With PET-OMAD-S (machine-learned potential), we obtain for tetragonal CoCu2Al intermetallic (space group P4/mmm, #123) a Hill-averaged shear modulus G_H of 78.73 GPa, a Young's modulus (Voigt–Reuss–Hill average) of 204.0 GPa and a ν (Hill average) of 0.296.
With PET-OMAD-S (machine-learned potential), we obtain for TaMo2 (space group I4/mmm) a Hill-averaged shear modulus G_H of 83.68 GPa, a Young's modulus (Voigt–Reuss–Hill average) of 224.4 GPa, a ν (Hill average) of 0.341, a polycrystalline longitudinal elastic wave velocity v_l of 5.183 km/s, a v_t (polycrystal) of 2.548 km/s and a Debye temperature Θ_D from the average sound velocity of 337.9 K.
With PBEsol, we obtain for galena (PbS) (space group Fm-3m) a Hill-averaged shear modulus G_H of 32.99 GPa, a Young's modulus (Voigt–Reuss–Hill average) of 83.63 GPa, a c11 of 148.5 GPa, a c12 of 15.68 GPa, a c44 of 19.81 GPa and a highest zone-center phonon frequency of the computed cell of 113.7 cm⁻¹. In the lab, PbS (Fm-3m) shows a shear modulus of 32.6 GPa (galena, isotropic mean value for mineral), a Young's modulus of 71.5 GPa (galena), a C11 of 127 GPa (rock salt, 300 K), a C12 of 29.8 GPa (300 K) and a C44 of 23 GPa (300 K).
With TPSS, we obtain for GeSiO4 (space group Cmmm) a Hill-averaged shear modulus G_H of 166.2 GPa and a Young's modulus (Voigt–Reuss–Hill average) of 412.3 GPa.
With SevenNet-l3i5 (machine-learned potential), we obtain for rhombohedral ZrVC (zirconium vanadium carbide) (space group R3m, #160) a Hill-averaged shear modulus G_H of 47.18 GPa, a Young's modulus (Voigt–Reuss–Hill average) of 128.2 GPa, a c11 of 289.1 GPa, a c12 of 139.9 GPa, a c13 of 96.57 GPa and a c33 of 177.7 GPa.
With PBEsol, we obtain for tetragonal BAlP2 (space group P-4m2, #115) a Hill-averaged shear modulus G_H of 74.86 GPa, a Young's modulus (Voigt–Reuss–Hill average) of 184.8 GPa, a c11 of 224.4 GPa, a c12 of 32.67 GPa and a c13 of 74.23 GPa.
With PET-OMAD-S (machine-learned potential), we obtain for GaAlN2 (space group P-4m2) a Hill-averaged shear modulus G_H of 106.2 GPa, a Young's modulus (Voigt–Reuss–Hill average) of 267.8 GPa, a c11 of 357.1 GPa, a c12 of 59.97 GPa, a c13 of 145.9 GPa and a c33 of 267.1 GPa.
Calculations on antifluorite Na2Se (space group Fm-3m, #225) with PBEsol yield a Hill-averaged shear modulus G_H of 15.15 GPa, a Young's modulus (Voigt–Reuss–Hill average) of 37.83 GPa, a c11 of 45.58 GPa, a c12 of 14.82 GPa, a c44 of 15.00 GPa and a highest zone-center phonon frequency of the computed cell of 224.6 cm⁻¹.
Calculations on trigonal In2AlP3 (indium aluminum phosphide) (space group P3m1, #156) (using the In2AlAs3 cell parameters) with PBE yield a Hill-averaged shear modulus G_H of 32.07 GPa, a Young's modulus (Voigt–Reuss–Hill average) of 74.77 GPa, a c11 of 83.55 GPa, a c12 of 16.72 GPa and a c13 of 10.82 GPa.
With PET-OMAD-S (machine-learned potential), we obtain for cubic Y4AsP3 (space group Pm-3m, #221) a Hill-averaged shear modulus G_H of 51.82 GPa, a Young's modulus (Voigt–Reuss–Hill average) of 126.4 GPa, a highest zone-center phonon frequency of the computed cell of 261.9 cm⁻¹, an YAs–YP mixing energy (Fm-3m endmembers as reference) of 6.140 meV per atom, a ν (Hill average) of 0.220 and a polycrystalline longitudinal elastic wave velocity v_l of 5.459 km/s.
With PET-OMAD-S (machine-learned potential), we obtain for Mg3Sb2 (space group P-3m1) (at 1 GPa) a Hill-averaged shear modulus G_H of 20.30 GPa, a Young's modulus (Voigt–Reuss–Hill average) of 53.23 GPa, a c11 of 77.79 GPa, a c12 of 40.68 GPa, a c13 of 27.61 GPa and a c33 of 77.26 GPa. In the lab, Mg3Sb2 (P-3m1) at ambient pressure shows a shear modulus of 15.7 GPa (resonant ultrasound spectroscopy) and a Young's modulus of 41 GPa (approximate value).
With PET-OMAD-S (machine-learned potential), we obtain for Heusler PbPd2Lu (space group Fm-3m, #225) a Hill-averaged shear modulus G_H of 24.08 GPa, a Young's modulus (Voigt–Reuss–Hill average) of 67.13 GPa, a c11 of 119.6 GPa, a c12 of 98.82 GPa, a c44 of 41.82 GPa and a ν (Hill average) of 0.394.
Calculations on rhombohedral CuNiTe2 (copper nickel telluride) (space group R-3m, #166) with PET-OMat-S (machine-learned potential) yield a Hill-averaged shear modulus G_H of 25.08 GPa, a Young's modulus (Voigt–Reuss–Hill average) of 68.03 GPa, a c11 of 110.3 GPa, a c12 of 61.43 GPa, a c13 of 66.83 GPa and a c33 of 99.49 GPa.
With MACE-MPA-0+D3(BJ) (machine-learned potential), we obtain for ScIn2AlO6 (space group P-6m2) a Hill-averaged shear modulus G_H of 69.58 GPa, a Young's modulus (Voigt–Reuss–Hill average) of 183.1 GPa, a c11 of 255.2 GPa, a c12 of 149.5 GPa, a c13 of 103.8 GPa and a c33 of 265.9 GPa.
Calculations on cubic VFeSb (vanadium iron antimonide) (space group F-43m, #216) with PBEsol yield a Hill-averaged shear modulus G_H of 64.14 GPa, a Young's modulus (Voigt–Reuss–Hill average) of 171.8 GPa, a c11 of 310.4 GPa, a c12 of 112.7 GPa and a c44 of 47.68 GPa.
Calculations on cubic MgZn3Te4 (magnesium zinc telluride) (space group P-43m, #215) with PBEsol yield a Hill-averaged shear modulus G_H of 19.44 GPa, a Young's modulus (Voigt–Reuss–Hill average) of 51.23 GPa, a highest zone-center phonon frequency of the computed cell of 267.0 cm⁻¹, a ZnTe–MgTe mixing energy (F-43m endmembers as reference) of 15.56 meV per atom, a ν (Hill average) of 0.318 and a polycrystalline longitudinal elastic wave velocity v_l of 3.747 km/s.
Calculations on Ge3Si (space group P3m1) (-4.5% biaxial strain in the (0001) plane) with PBEsol yield a Hill-averaged shear modulus G_H of 49.85 GPa, a Young's modulus (Voigt–Reuss–Hill average) of 128.5 GPa, a c11 of 182.7 GPa, a c12 of 74.54 GPa, a c13 of 50.13 GPa and a c33 of 198.2 GPa.
With PBEsol, we obtain for NaCl-type KI a Hill-averaged shear modulus G_H of 6.25 GPa, a Young's modulus (Voigt–Reuss–Hill average) of 16.10 GPa, a c11 of 31.12 GPa, a c12 of 3.47 GPa and a c44 of 3.43 GPa. As measured, KI (Fm-3m) has a shear modulus of 6.21 GPa, a Young's modulus of 15 GPa (polycrystal, 298 K), a C11 of 27.3 GPa (single crystal, 295.55 K, Brillouin scattering), a C12 of 4.3 GPa (rocksalt) and a C44 of 3.69 GPa (rocksalt).
With SevenNet-l3i5+D3(BJ) (machine-learned potential), we obtain for SrMgO2 (space group P4/mmm) a Hill-averaged shear modulus G_H of 67.05 GPa, a Young's modulus (Voigt–Reuss–Hill average) of 167.3 GPa, a ν (Hill average) of 0.247, a polycrystalline longitudinal elastic wave velocity v_l of 6.810 km/s, a v_t (polycrystal) of 3.946 km/s and a Debye temperature Θ_D from the average sound velocity of 542.6 K.
Calculations on rhombohedral Al2PSb (space group R3m, #160) with PBEsol yield a Hill-averaged shear modulus G_H of 34.69 GPa, a Young's modulus (Voigt–Reuss–Hill average) of 88.50 GPa, a c11 of 116.7 GPa, a c12 of 40.71 GPa and a c13 of 36.16 GPa.
With PET-OMat-S (machine-learned potential), we obtain for tetragonal ZrTiC2 (zirconium titanium carbide) (space group P4/nmm, #129) (2:2 superlattice) a Hill-averaged shear modulus G_H of 158.7 GPa, a Young's modulus (Voigt–Reuss–Hill average) of 384.1 GPa, a ν (Hill average) of 0.210, a polycrystalline longitudinal elastic wave velocity v_l of 8.662 km/s, a v_t (polycrystal) of 5.247 km/s and a Debye temperature Θ_D from the average sound velocity of 759.5 K.
Calculations on orthorhombic InGaAlP3 (indium gallium aluminum phosphide) (space group Imm2, #44) with GFN1-xTB (tight binding) yield a Hill-averaged shear modulus G_H of 33.39 GPa, a Young's modulus (Voigt–Reuss–Hill average) of 86.73 GPa, a ν (Hill average) of 0.299, an empirically estimated Vickers hardness of 5.041 GPa, a polycrystalline longitudinal elastic wave velocity v_l of 5.654 km/s and a v_t (polycrystal) of 3.028 km/s.
With PBEsol, we obtain for cubic K2S (potassium sulfide) (space group Fm-3m, #225) (pressure: 4 GPa) a Hill-averaged shear modulus G_H of 9.46 GPa, a Young's modulus (Voigt–Reuss–Hill average) of 26.15 GPa, a c11 of 51.39 GPa, a c12 of 29.94 GPa and a c44 of 8.70 GPa.
With PBEsol, we obtain for trigonal YGaN2 (yttrium gallium nitride) (space group P3m1, #156) (-0.75% biaxial strain parallel to (11-20)) a Hill-averaged shear modulus G_H of 36.96 GPa, a Young's modulus (Voigt–Reuss–Hill average) of 101.5 GPa, a total energy per atom referenced to zero strain of 1.065 meV per atom, a mean in-plane stress σ_∥ (positive = tensile) of -1.349 GPa and a ν (Hill average) of 0.373.
With EAM (force field), we obtain for trigonal TiCuAl intermetallic (space group P3m1, #156) a Hill-averaged shear modulus G_H of 32.92 GPa, a Young's modulus (Voigt–Reuss–Hill average) of 87.94 GPa, a c11 of 148.0 GPa, a c12 of 70.15 GPa, a c13 of 52.33 GPa and a c33 of 157.9 GPa.
Calculations on rock-salt KBr (space group Fm-3m) with PBEsol yield a Hill-averaged shear modulus G_H of 8.15 GPa, a Young's modulus (Voigt–Reuss–Hill average) of 20.81 GPa, a c11 of 36.91 GPa, a c12 of 4.80 GPa, a c44 of 4.99 GPa and a ν (Hill average) of 0.276. In the lab, it shows a shear modulus of 7.2 GPa (rocksalt), a Young's modulus of 27.4 GPa, a C11 of 35 GPa (single crystal, 298 K, adiabatic), a C12 of 5.8 GPa (NaCl type, single crystal, 298 K, adiabatic), a C44 of 5.1 GPa (rock-salt, single crystal, 293 K) and a Poisson's ratio of 0.3 (rocksalt).
With MACE-MPA-0 (machine-learned potential), we obtain for tetragonal In2Ni intermetallic (space group I4/mcm, #140) a Hill-averaged shear modulus G_H of 34.90 GPa, a Young's modulus (Voigt–Reuss–Hill average) of 90.13 GPa, a c11 of 136.5 GPa, a c12 of 66.01 GPa, a c13 of 40.80 GPa and a c33 of 97.01 GPa.
Calculations on cubic ZnTe (zinc telluride) (space group F-43m, #216) with PET-OMAD-S (machine-learned potential) yield a Hill-averaged shear modulus G_H of 23.45 GPa, a Young's modulus (Voigt–Reuss–Hill average) of 60.68 GPa, a c11 of 69.01 GPa, a c12 of 39.19 GPa, a c44 of 31.76 GPa and a ν (Hill average) of 0.294. As measured, ZnTe (F-43m) has a shear modulus of 23.5 GPa, a Young's modulus of 61.3 GPa (bulk sample, nanoindentation), a C11 of 71.3 GPa (300 K), a C12 of 40.7 GPa (cubic), a C44 of 31.2 GPa (300 K) and a Poisson's ratio of 0.3 (isotropic average of measured elastic constants).
Calculations on CdHgTe2 (space group P3m1) with r²SCAN yield a Hill-averaged shear modulus G_H of 13.72 GPa, a Young's modulus (Voigt–Reuss–Hill average) of 36.95 GPa, a c11 of 59.87 GPa, a c12 of 33.73 GPa and a c13 of 26.02 GPa.
With PET-OMAD-S (machine-learned potential), we obtain for cubic AuAgLi2 intermetallic (space group Fm-3m, #225) (using the AuAgZn2 cell parameters) a Hill-averaged shear modulus G_H of 12.64 GPa, a Young's modulus (Voigt–Reuss–Hill average) of 34.92 GPa, a c11 of 50.28 GPa, a c12 of 48.41 GPa, a c44 of 37.77 GPa and a ν (Hill average) of 0.381.
With PBEsol, we obtain for rhombohedral AlBNAs (space group R3m, #160) ([0001] axis strained uniaxially by -2%) a Hill-averaged shear modulus G_H of 104.6 GPa, a Young's modulus (Voigt–Reuss–Hill average) of 258.3 GPa, a c11 of 342.4 GPa, a c12 of 74.98 GPa and a c13 of 62.45 GPa.
Calculations on rhombohedral WMoC (tungsten molybdenum carbide) (space group R3m, #160) with PET-OMat-S (machine-learned potential) yield a Hill-averaged shear modulus G_H of 109.0 GPa, a Young's modulus (Voigt–Reuss–Hill average) of 289.7 GPa, a c11 of 437.5 GPa, a c12 of 164.7 GPa, a c13 of 214.7 GPa and a c33 of 482.3 GPa.